Simulation summary

Al$_4$PdCa (Cmcm) by PET-OMat-S (machine-learned potential) (remark: without LO-TO splitting) => top zone-centre optical mode 352 cm-1
CaB2S3O13 (P21/m), electrons by r2SCAN with spin–orbit coupling => thermoelectric power (TEP) at 600 K with doping of 1e+18 per cubic centimetre -520 uV/K, thermoelectric power (TEP) at 600 K with doping of 1e+19 per cubic centimetre -323 uV/K, thermoelectric power (TEP) at 600 K with doping of 1e+20 per cubic centimetre -141 uV/K, thermoelectric power (TEP) at 600 K with doping of 1e+21 per cubic centimetre -39 uV/K
SnAg$_3$ (Pmm2) by r2SCAN (remark: metallic, and in good metals electrons carry most of the heat) => electronic contribution to the thermal conductivity (WF law, PBEsol, 300 K) 93 W m⁻¹ K⁻¹, K/G 3.83, longitudinal speed of sound 3.43 km/s, shear sound velocity 1.51 km/s, mean sound speed 1.71 km/s, Debye temperature (Θ$_D$) 190 K, κ$_L$,min 0.50 W m⁻¹ K⁻¹
hexagonal ZrP (P63/mmc) by r2SCAN => average volume per atom 18.7 A^3/atom; vs expt.: ZrP (Fm-3m): volume = 18.30 Å³/atom (diffraction)